γ′-Ni3Al (Pm-3m), -1% biaxial strain in the (001) plane; AM05; electronic density of states near the Fermi level (within about 0.2 eV) 0.943 states/eV per atom; average vF 2.334 10⁵ m/s; spin polarization P close to the Fermi level -35.34 %; largest atomic spin magnetic moment 0.234 Bohr magnetons [experimental value: unstrained Ni3Al (cubic Cu3Au type (L1_2), Pm-3m): ordered moment = 0.075 μB (for Ni, magnetisation)]
CrPtF6 (P-31c); HSE06; largest atomic spin magnetic moment 2.812 Bohr magnetons